Simulation summary

| compound | space group | case | theory | volume at 300 K by SCPH in a learned potential [Å³ per atom] | observed |
|---|---|---|---|---|---|
| SiO2 | P6222, #180 | temperature: 300 | PET-OMAD, anharmonic (SCPH), at 300 K, on a structure that the potential relaxed and DFT didn't | 13.81 | volume = 13.23 Å³/atom (diffraction) |